Calculated properties

We ran optB86b-vdW on Ir2MnGa (#123) and found that its V/N is 13.9 Å^3/atom.

We ran PBEsol on Y2Pt (#62) ((100) in-plane biaxial strain of +2%) and found that its V/N is 24.6 Å^3/atom.

We ran r2SCAN+rVV10 on Cs12NbIn6As9 (#2) and found that its V/N is 36.4 Å^3/atom. Measurements on Cs12NbIn6As9 (P-1) find a volume of 36.54 Å³/atom (293 K, diffraction).

When Hg3ZnTe4 (I-42m) is calculated with r2SCAN+rVV10, the V/N is 32.9 Å^3/atom.

We ran r2SCAN on La3AlCrS7 (#4) and found that its V/N is 23.0 Å^3/atom.

When ScGaAl2N4 (#1) is calculated with SevenNet-l3i5 (machine-learned potential), the V/N is 11.8 Å^3/atom.

We ran r2SCAN+rVV10 on Ba3AsN (Pnma) and found that its V/N is 30.9 Å^3/atom.

When WSSe (#8) is calculated with r2SCAN+rVV10, the V/N is 19.4 Å^3/atom.